CsBa2LaBr8 [Pmmm] by hybrid DFT (HSE06) -> computed E_gap 4.45 eV
LaMg2Sn2 [P4/mmm] by DFT (r2SCAN) -> computed E_gap 0.00 eV
rhombohedral Ga5Mg6N [R-3c] by hybrid DFT (HSE06) -> computed E_gap 0.00 eV
L10 PdCu [P4/mmm] by r2SCAN+rVV10 -> computed E_gap 0.00 eV; vs measured: PdCu (Pm-3m): band gap 0 eV (metallic, no gap)
trigonal Ga2Bi2Rb2O7 [P-3m1] by hybrid DFT (HSE06) -> computed E_gap 4.54 eV
monoclinic RuFePb2O6 [C2/m] by DFT (r2SCAN) -> computed E_gap 0.64 eV
tetragonal Au2Mg2Ca [I4/mmm], in the BaMg2Au2 lattice by PBEsol+U+SOC -> computed E_gap 0.00 eV
trigonal AlBiTeO6 [P-31c] by hybrid DFT (HSE06) -> computed E_gap 3.76 eV